1. In7AgBa2 [P-4m2]: PET-OMAD-S (machine-learned potential) (remark: without LO-TO splitting) ω_max(Γ) 162 cm-1
2. Sr5P8 [C2/m]: r²SCAN+rVV10 (remark: without LO-TO splitting) ω_max(Γ) 444 cm-1
3. ZnHg6S2Se5 [R3m], +1.12% shear strain between [0001] and [1-100]: PET-MAD-S 1.6 (machine-learned potential) (remark: without LO-TO splitting) ω_max(Γ) 253 cm-1
4. Ba2PCl [R-3m]: AM05 (remark: without LO-TO splitting) ω_max(Γ) 222 cm-1
5. PbCdLi2Br6 [R3]: optB88-vdW (remark: without LO-TO splitting) ω_max(Γ) 249 cm-1
6. Ni2SrSi2 [I4/mmm]: HSE12s (remark: without LO-TO splitting) ω_max(Γ) 347 cm-1
7. Ir2LaCa [Fm-3m]: SevenNet-0 (machine-learned potential) (remark: without LO-TO splitting) ω_max(Γ) 186 cm-1
8. AlCo2Si2 [P-3m1]: PET-OMat-S (machine-learned potential) (remark: without LO-TO splitting) ω_max(Γ) 420 cm-1
9. ZrCdAl2 [P4/mmm]: PBEsol (remark: without LO-TO splitting) ω_max(Γ) 298 cm-1
10. MgAg4F6 [P4/mnc]: r2SCAN (remark: has imaginary modes; without LO-TO splitting) ω_max(Γ) 504 cm-1
11. rocksalt thallous chloride, +1% biaxial strain in the (110) plane: HSE06 (remark: without LO-TO splitting) ω_max(Γ) 62 cm-1 [observed: unstrained TlCl (CsCl type, Pm-3m): zone-centre TO phonon 63.02 cm⁻¹]
12. NiMn2Cr [P4/mmm], +0.75% uniaxial strain along [100]: r2SCAN (remark: doubtful; without LO-TO splitting) ω_max(Γ) 255 cm-1
13. FeNiZnF6 [P42nm]: r²SCAN+U (remark: without LO-TO splitting) ω_max(Γ) 520 cm-1
14. Pr4Si3S12 [R3c]: r2SCAN (remark: without LO-TO splitting) ω_max(Γ) 558 cm-1
15. Tm2S3 [Ia-3]: r2SCAN (remark: without LO-TO splitting) ω_max(Γ) 339 cm-1
16. AgRbH2Br4 [I222]: PBEsol (remark: without LO-TO splitting) ω_max(Γ) 962 cm-1
17. YLa2Al [P4/mmm], on the lattice of MgLa2Y: PBEsol (remark: without LO-TO splitting) ω_max(Γ) 158 cm-1
18. KO2I [C2/c]: PBEsol (remark: without LO-TO splitting) ω_max(Γ) 684 cm-1
19. LaRbSe4 [P4/nbm]: r²SCAN+rVV10 (remark: without LO-TO splitting) ω_max(Γ) 267 cm-1
20. KClF6 [R-3]: r2SCAN (remark: without LO-TO splitting) ω_max(Γ) 572 cm-1
21. TaNbO2N2 [C2/m]: r2SCAN (remark: without LO-TO splitting) ω_max(Γ) 953 cm-1
22. Zr2PtNiGe2 [R3m]: PBEsol (remark: without LO-TO splitting) ω_max(Γ) 246 cm-1
23. A7 P [R-3m]: r²SCAN+rVV10 (remark: without LO-TO splitting) ω_max(Γ) 400 cm-1 [observed: P (orthorhombic A17 black phosphorus, Cmce): highest zone-centre phonon 467 cm⁻¹ (Raman)]
24. Sn2Ir [Fm-3m]: vdW-DF-cx (remark: without LO-TO splitting) ω_max(Γ) 151 cm-1
25. AgCa3Sr [Pm-3m]: BEEF-vdW (remark: without LO-TO splitting) ω_max(Γ) 194 cm-1
26. Sm2TiO5 [Pnma]: r2SCAN (remark: without LO-TO splitting) ω_max(Γ) 852 cm-1
27. SnZr3 [Cmcm]: HSE06 (remark: without LO-TO splitting) ω_max(Γ) 209 cm-1
28. Ba2AlNbO6 (barium aluminum niobate) [Fm-3m]: r2SCAN (remark: without LO-TO splitting) ω_max(Γ) 761 cm-1
29. Cd3Zn3S4Te2 [P3m1]: PET-OMat-S (machine-learned potential) (remark: without LO-TO splitting) ω_max(Γ) 305 cm-1
30. Pt2HfSe5Te [P3m1], -2.4% biaxial strain in the (0001) plane: rVV10 (remark: without LO-TO splitting) ω_max(Γ) 216 cm-1
31. Ni2CaBaSi2 [P4mm]: MACE-MPA-0 (machine-learned potential) (remark: doubtful: it relaxed to a cell whose proportions differ from the given one's by over 8%; without LO-TO splitting) ω_max(Γ) 278 cm-1
32. CABB double perovskite: PBEsol (remark: without LO-TO splitting) ω_max(Γ) 175 cm-1 [observed: highest zone-centre phonon 177.3 cm⁻¹ (single crystal, multi-wavelength Raman spectroscopy)]